Computed values

orthorhombic lanthanum gallium germanide La2Ga3Ge (No. 25) by DFT (r2SCAN) → shear modulus G 57.8 GPa, Young's modulus E 138 GPa, Poisson ratio 0.19, calculated density 6.58 g/cm^3, bulk modulus under hydrostatic loading 74.3 GPa, universal anisotropy index A^U 0.15
monoclinic manganese nickel silicide MnNiSi (No. 8) by DFT (PBEsol) → calculated density 7.224 g/cm^3, mean nearest-neighbor separation 2.328 Å, lattice parameter a 7.326 Å, cell parameter along the b axis 3.681 Å, c 4.931 Å, angle β between the conventional lattice vectors a and c 101.5 deg
Cd2Zn2Se3Te (Cm), As substituting for Se (site 1 of 6), 1 in 12 by hybrid DFT (HSE06) → calculated largest gap near EF 1.211 eV, calculated occupied-unoccupied gap 0.000 eV
monoclinic AgBi2S3Cl (No. 11) by DFT (r2SCAN) → volume 23.6 A^3/atom; vs experiment: volume = 23.39 Å³/atom (diffraction)
orthorhombic intermetallic Ni3Pd3Sn2 (No. 25), periodic 1/1 multilayer by MACE-MPA-0 (machine-learned potential) → volume 14.8 A^3/atom
monoclinic intermetallic RbAu2Pb2 (No. 12) by DFT (r2SCAN) → density of states at the Fermi level 0.32 per eV per atom
orthorhombic RbBr·H2O (No. 51) by r2SCAN+rVV10 → principal EFG component Vzz at the Br site -3.08 ×10²¹ V/m², EFG asymmetry parameter η at the Br site 0.21, absolute value of the nuclear quadrupole coupling constant of bromine 23.0 MHz, highest nuclear quadrupole resonance frequency of bromine 11.6 MHz
monoclinic ordered Ba0.2Sr0.8O (No. 12) by DFT (PBEsol) → heat of formation -2.78 eV/atom
trigonal Ti3SeO5 (No. 157) by SevenNet-0+D3(BJ) (machine-learned potential) (remark: doubtful: the cell is unstable against strain in DFT) → GH 17.27 GPa, VRH-averaged elastic modulus E 44.40 GPa, C11 179.6 GPa, C12 61.14 GPa, C13 8.16 GPa, C33 10.66 GPa
orthorhombic intermetallic Ti5Sn (No. 65) by DFT (r2SCAN) → shear modulus G 59.1 GPa, Young's modulus E 151 GPa, Poisson ratio 0.27, calculated density 5.52 g/cm^3, bulk modulus under hydrostatic loading 112 GPa, universal anisotropy index A^U 1.9
monoclinic Li4RuSiO6 (No. 5) by r2SCAN shifted to the HSE06 gap → calculated optical absorption onset relative to Eg 0.08 eV, energy at which direct absorption first reaches 10 per micrometre 2.06 eV, direct absorption coefficient at 589 nm 13 per μm, η_max of an ideal 0.5 μm thick solar cell (direct transitions only) 17.2 %
CeTe (Fm-3m) by r2SCAN+rVV10 → plasma energy ħω_p 4.17 eV, Fermi-surface rms average of vF 4.72 ×10⁵ m/s, bulk resistivity × electron mean free path 15.0 ×10⁻¹⁶ Ω m², degree of spin polarization of the current -25 %
hexagonal yttrium zinc silicide YZnSi (No. 194) by DFT (r2SCAN) → ⟨ε2^inter⟩ (800–2500 nm) 8.1
Ba2PdIn3 (Cm) by DFT (r2SCAN) (remark: metallic, and in good metals electrons carry most of the heat) → ratio of bulk to shear moduli (K/G) 2.45, longitudinal sound velocity 2.87 km/s, transverse acoustic velocity 1.48 km/s, average acoustic velocity 1.65 km/s, Debye temperature (ΘD) 157 K, minimum lattice thermal conductivity κ_min 0.33 W/(m K)
NaMnCrF6 (P321), at 300 K by r2SCAN+U → κph ∥ a 2.3 W/(m K), lattice contribution to the b-axis thermal conductivity 2.3 W/(m K), κL,c 1.8 W/(m K)
AcInSn2Br8 (P-1) by r2SCAN+rVV10 → distance to the convex hull 100 meV atom⁻¹, atomization energy per atom 3.35 eV/atom, calculated density 4.56 g/cm^3, ΔHf (incl. SOC) -1.232 eV/atom
triclinic Ca2Co2B2P4O16(OH)2·4H2O (No. 2) by r2SCAN+U → cobalt site moment 2.62 μ_B
monoclinic AgGaTeSe (No. 9) by r2SCAN+rVV10 → compression modulus 54 GPa
monoclinic CeUBr2Cl4 (No. 6) by r2SCAN+U → mean net atomic charge of Ce from Bader analysis 2.09 e, mean net atomic charge of U from Bader analysis 2.12 e, mean net atomic charge of Br from Bader analysis -0.67 e, mean net atomic charge of Cl from Bader analysis -0.72 e
ZnSb2F12 (P-1) by r2SCAN+rVV10 → ratio of bulk to shear moduli (K/G) 1.48, longitudinal sound velocity 3.44 km/s, transverse acoustic velocity 2.05 km/s, average acoustic velocity 2.27 km/s, Debye temperature (ΘD) 289 K, minimum lattice thermal conductivity κ_min 0.77 W/(m K)
trigonal indium selenide In2Se (No. 164) by hybrid DFT (HSE06) → volume 28.2 A^3/atom
monoclinic lanthanum holmium palladium selenide LaHoPdSe3 (No. 11) by DFT (r2SCAN) (remark: 4f levels left out) → calculated energy band gap 0.17 eV
GaS/PtSeTe heterobilayer by r2SCAN+rVV10 with HSE06 band edges → barrier height for electrons going from PtSeTe to GaS 0.169 eV
hexagonal Hf4Si2GeZn (No. 187) by hybrid DFT (HSE06) → C33 165.4 GPa, C44 72.40 GPa, ν (Hill average) 0.358, isotropic aggregate VP 4.008 km/s, transverse elastic wave velocity in the polycrystal 1.885 km/s, θD from elastic constants 233.3 K